Simulation summary

Hf2TiCu4Si4 (Immm) by r2SCAN -> stiffness coefficient c44 71.6 GPa, stiffness coefficient c55 87.3 GPa, stiffness coefficient c66 127 GPa
hcp scandium by r2SCAN -> stiffness coefficient c11 109 GPa, stiffness coefficient c12 43.4 GPa, stiffness coefficient c13 21.4 GPa, stiffness coefficient c33 124 GPa, stiffness coefficient c44 35.3 GPa; vs measured: C11 99.3 GPa (single crystal), C12 45.7 GPa (hcp, single crystal, 298 K), C13 29.5 GPa (single crystal, 300 K), C33 107 GPa (single crystal), C44 27.7 GPa (295 K, measured values compiled by Hearmon)
Gd8Rh5C12 (C2/m) by r2SCAN -> stiffness coefficient c11 230 GPa, stiffness coefficient c12 58.4 GPa, stiffness coefficient c13 103 GPa, stiffness coefficient c22 175 GPa, stiffness coefficient c23 63.1 GPa, stiffness coefficient c33 193 GPa
C18H24O2 (P-1) by r²SCAN+rVV10 -> stiffness coefficient c45 -0.1 GPa, stiffness coefficient c46 -1.0 GPa, stiffness coefficient c56 2.4 GPa
AuTiF6 (C2/m) by r²SCAN+U+rVV10 (remark: elastically unstable) -> stiffness coefficient c11 29.8 GPa, stiffness coefficient c12 31.4 GPa, stiffness coefficient c13 31.4 GPa, stiffness coefficient c22 107 GPa, stiffness coefficient c23 43.8 GPa, stiffness coefficient c33 56.7 GPa
NiSnTeO6 (P-31c) by r²SCAN+U -> stiffness coefficient c11 309 GPa, stiffness coefficient c12 150 GPa, stiffness coefficient c13 76.3 GPa, stiffness coefficient c33 173 GPa, stiffness coefficient c44 59.3 GPa, stiffness coefficient c15 -11.7 GPa
BaPtV2O8 (C2/m) by r2SCAN -> stiffness coefficient c46 -9.8 GPa
TlTe (I4/mcm) by r²SCAN+rVV10 -> stiffness coefficient c11 51.1 GPa, stiffness coefficient c12 26.1 GPa, stiffness coefficient c13 17.9 GPa, stiffness coefficient c33 73.2 GPa, stiffness coefficient c44 10.7 GPa, stiffness coefficient c66 22.3 GPa
FeSnF6 (P-1) by r²SCAN+U -> stiffness coefficient c24 16.7 GPa, stiffness coefficient c25 -1.5 GPa, stiffness coefficient c26 -4.8 GPa, stiffness coefficient c34 -1.9 GPa, stiffness coefficient c35 0.2 GPa, stiffness coefficient c36 0.0 GPa
Bi7Ta3O18 (C2/m) by r2SCAN -> stiffness coefficient c44 61.6 GPa, stiffness coefficient c55 45.0 GPa, stiffness coefficient c66 44.4 GPa, stiffness coefficient c15 39.9 GPa, stiffness coefficient c25 19.1 GPa, stiffness coefficient c35 15.1 GPa
MnPt3Cu (Cmcm) by r2SCAN -> stiffness coefficient c44 96.3 GPa, stiffness coefficient c55 131 GPa, stiffness coefficient c66 90.8 GPa
NH4SmHP3O10 (P-1) by r²SCAN+rVV10 -> stiffness coefficient c45 6.7 GPa, stiffness coefficient c46 6.4 GPa, stiffness coefficient c56 6.6 GPa
Mn2TeSe2 (Immm) by r2SCAN -> stiffness coefficient c11 83.6 GPa, stiffness coefficient c12 24.3 GPa, stiffness coefficient c13 26.9 GPa, stiffness coefficient c22 116 GPa, stiffness coefficient c23 27.5 GPa, stiffness coefficient c33 48.4 GPa
CrTaS4 (P2/m) by r²SCAN+rVV10 -> stiffness coefficient c11 133 GPa, stiffness coefficient c12 17.7 GPa, stiffness coefficient c13 9.7 GPa, stiffness coefficient c22 151 GPa, stiffness coefficient c23 9.7 GPa, stiffness coefficient c33 40.5 GPa
Sc4NiAl12 (Im-3m) by r2SCAN -> stiffness coefficient c11 197 GPa, stiffness coefficient c12 47.9 GPa, stiffness coefficient c44 73.2 GPa
C12H12CuN2O6 (Cc) by r²SCAN+rVV10 -> stiffness coefficient c11 29.1 GPa, stiffness coefficient c12 26.9 GPa, stiffness coefficient c13 26.7 GPa, stiffness coefficient c22 78.1 GPa, stiffness coefficient c23 49.3 GPa, stiffness coefficient c33 47.1 GPa